{"compound": "Ru3 Sb2 Ti2", "space_group": "R3m", "method": "r²SCAN", "volume [Å³/atom]": 16.8}
{"compound": "Br3 Cs1 Rb2", "space_group": "P-3m1", "method": "r2SCAN+rVV10", "volume [Å³/atom]": 42.3}
{"compound": "SnC2NH8I2Br", "space_group": "P1", "method": "optB86b-vdW", "volume [Å³/atom]": 16.4}
{"compound": "Ga2 S12 Sc4 Sn1 Zn1", "space_group": "P2_1", "method": "r²SCAN", "volume [Å³/atom]": 23.6}
{"compound": "Co1 Se2 Ti6", "space_group": "P-62m", "method": "r²SCAN", "volume [Å³/atom]": 15.4}
{"compound": "Be4N2HF", "space_group": "I-42m", "method": "r2SCAN+rVV10", "volume [Å³/atom]": 7.6}
{"compound": "InNpO4(OH)2", "space_group": "P-1", "method": "r²SCAN", "volume [Å³/atom]": 11.7}
{"compound": "Ba3 Sb1", "space_group": "Pnma", "method": "r2SCAN+rVV10", "volume [Å³/atom]": 48.5}
{"compound": "Hf1 O3 Sr1", "space_group": "Cmcm", "method": "HSE06", "volume [Å³/atom]": 13.5}
{"compound": "O4 Si1 Ti1", "space_group": "I4_1/amd", "method": "WC", "volume [Å³/atom]": 9.7}
{"compound": "B2 Mn1 O4", "space_group": "P2_1/c", "method": "r2SCAN+U", "volume [Å³/atom]": 8.3}
{"compound": "Mo1 Nb4 Si3", "space_group": "I4/mcm", "method": "r²SCAN", "volume [Å³/atom]": 15.6}
{"compound": "K1 Li4 Rb3 Te4", "space_group": "I4mm", "system": "biaxial ε∥ = -1.5%, (001) plane", "method": "PET-MAD-S 1.6+D3(BJ) (machine-learned potential)", "volume [Å³/atom]": 30.2}
{"compound": "Rb3In2Sb3", "space_group": "Cmcm", "method": "r2SCAN+rVV10", "volume [Å³/atom]": 36.6}
{"compound": "Pd3 Te4", "space_group": "C2/m", "method": "r²SCAN", "volume [Å³/atom]": 23.6}
{"compound": "Ca1 F2 H2 Rb2", "space_group": "I4/mmm", "method": "r²SCAN", "volume [Å³/atom]": 19.7}
{"compound": "K3Ru2O6", "space_group": "R3", "method": "r²SCAN", "volume [Å³/atom]": 15.9}
{"compound": "Ga3 Pd1 Zr2", "space_group": "Cm", "method": "r²SCAN", "volume [Å³/atom]": 17.5}
{"compound": "MgPd2In2", "space_group": "P4/mbm", "method": "r²SCAN", "volume [Å³/atom]": 18.6}
{"compound": "K5H4Cl", "space_group": "R-3m", "method": "PET-MAD-S 1.6 (machine-learned potential)", "volume [Å³/atom]": 24.3}
{"compound": "rock-salt RbH", "space_group": "Fm-3m", "method": "vdW-DF-cx", "volume [Å³/atom]": 26.6, "lab value": "volume 27.35 Å³/atom (298 K, diffraction)"}
{"compound": "Al1 In1 Se4 Zn1", "space_group": "I-4", "method": "r2SCAN+rVV10", "volume [Å³/atom]": 25.5}
{"compound": "Pt2 S2 Se4 Ti1", "space_group": "P3m1", "method": "r2SCAN+D3(BJ)", "volume [Å³/atom]": 21.0}
{"compound": "kesterite Ag2ZnSnS4", "method": "ωB97X", "volume [Å³/atom]": 23.6}
{"compound": "In1 Mn1 Ni2", "space_group": "Fm-3m", "method": "PET-OMat (a learned potential that was trained on PBE), at its own relaxed structure and not DFT's", "volume [Å³/atom]": 13.8, "lab value": "volume 14.01 Å³/atom (diffraction)"}
{"compound": "LaPd6Si3", "space_group": "P21/m", "method": "r²SCAN", "volume [Å³/atom]": 16.3}
{"compound": "Cu2 Se3 Si1", "space_group": "Imm2", "system": "under 1 GPa", "method": "HSE06", "volume [Å³/atom]": 20.7}
{"compound": "SrFe2SiP", "space_group": "I4mm", "method": "r²SCAN", "volume [Å³/atom]": 16.5}
{"compound": "Ga3 Ge1", "space_group": "Fm-3m", "method": "r²SCAN", "volume [Å³/atom]": 18.4}
{"compound": "RaMgPH", "space_group": "P3m1", "method": "PET-MAD-S 1.6 (machine-learned potential)", "volume [Å³/atom]": 23.6}
{"compound": "Pd6 Sn1 Y2", "space_group": "P-3m1", "method": "r²SCAN", "volume [Å³/atom]": 18.8}
{"compound": "Ho1 Tl1", "space_group": "Pm-3m", "method": "r²SCAN", "volume [Å³/atom]": 26.4, "lab value": "volume 25.74 Å³/atom (diffraction)"}